DFT results

Hf₂GeS₄Se₂ [Cm] was studied in r2SCAN+D3(BJ), where its average volume per atom equals 23 A^3/atom.
In₂Al₃As₃P₂ [Imm2] was studied in PET-OMat-S (machine-learned potential), where its average volume per atom equals 25 A^3/atom.
In4GaPAs4 [R3m] (+1.5% biaxial strain in the (0001) plane) was studied in r2SCAN, where its average volume per atom equals 27 A^3/atom.
Cs₂RbInO₃ [C2/m] was studied in r2SCAN+rVV10, where its average volume per atom equals 24 A^3/atom.
Cr₂Zn₉Ga₃ [P3̄m1] was studied in r2SCAN, where its average volume per atom equals 15 A^3/atom.
Within r2SCAN-L, MgCu2-type HfMo₂ is found to have an average volume per atom of 18 A^3/atom. As measured, it has a volume of 18.13 Å³/atom (diffraction).
K₂InH₅ [P4/mmm] was studied in HISS, where its average volume per atom equals 18 A^3/atom.
Ca₈PdPt₂ [Cm] was studied in r2SCAN, where its average volume per atom equals 30 A^3/atom.
C₂H₃CuClN [P2₁/m] was studied in r2SCAN+D3(BJ), where its average volume per atom equals 12 A^3/atom.
BiAlGeO₅ [C2/c] was studied in r2SCAN, where its average volume per atom equals 12 A^3/atom.
SiAs₂S₅ [C2] was studied in r2SCAN+rVV10, where its average volume per atom equals 27 A^3/atom.
cubic double perovskite Ba₂ZnReO₆ was studied in r2SCAN, where its average volume per atom equals 13 A^3/atom.
HgO (mercury monoxide) [P3₂21] was studied in rVV10, where its average volume per atom equals 17 A^3/atom. In the lab, HgO (Imm2) shows a volume of 16.13 Å³/atom (diffraction).
PuP₂ClO₈ [C2/m] was studied in r2SCAN, where its average volume per atom equals 18 A^3/atom.
SnNbAsO6 [P312] was studied in MACE-MPA-0 (machine-learned potential), where its average volume per atom equals 12 A^3/atom.
Within r2SCAN, VMo₃Cu₄Al₄ [I4mm] is found to have an average volume per atom of 14 A^3/atom.
Within PBEsol, Zr₃TaN₄ [Pmm2] is found to have an average volume per atom of 11 A^3/atom.
Tl₂BaPtO₄ [I4̄m2] was studied in PBEsol, where its average volume per atom equals 17 A^3/atom.
Within r2SCAN+D4, Ge₄Te₅ [P3̄m1] is found to have an average volume per atom of 27 A^3/atom.
Within PET-OMat-S+D3(BJ) (machine-learned potential), ScInAl₂N₄ [R3̄m] (at p = 10 GPa) is found to have an average volume per atom of 10 A^3/atom.
WAs₂ (tungsten diarsenide) [P6₃/mmc] was studied in HSE06, where its average volume per atom equals 19 A^3/atom.
NaHfVSe4 [Cm] was studied in r2SCAN+rVV10, where its average volume per atom equals 24 A^3/atom.
Within r2SCAN, Sc₂RuIr [P4/mmm] is found to have an average volume per atom of 16 A^3/atom.
Within rVV10, C₁₂H₁₂Br₄CuN₂ [P1̄] is found to have an average volume per atom of 12 A^3/atom. Measurements on it find a volume of 12.62 Å³/atom (120 K, diffraction).
Sr3Ta3Ni4 [R-3m] was studied in r2SCAN, where its average volume per atom equals 27 A^3/atom.
Within r2SCAN, Ta₂O₅ (ditantalum pentoxide) [Cmmm] (biaxial ε_∥ = +2.4%, (100) plane) is found to have an average volume per atom of 14 A^3/atom. When unstrained Ta2O5 (Pmmm) is measured, the volume is 12.73 Å³/atom (diffraction).
Within r2SCAN, ZrVCo4 [F-43m] is found to have an average volume per atom of 13 A^3/atom.
Cs₂As₂OF₁₀ [P2₁/m] was studied in r2SCAN, where its average volume per atom equals 18 A^3/atom.
Within r2SCAN+rVV10, Rb₃Bi₂Br₃Cl₆ [P321] is found to have an average volume per atom of 35 A^3/atom.
Cu₃AsSeS₃ [Cm] was studied in r2SCAN, where its average volume per atom equals 19 A^3/atom.
Within LDA, Sn4N [Cmmm] is found to have an average volume per atom of 22 A^3/atom.
O1-nickel(IV) oxide was studied in r2SCAN+U+rVV10, where its average volume per atom equals 10 A^3/atom.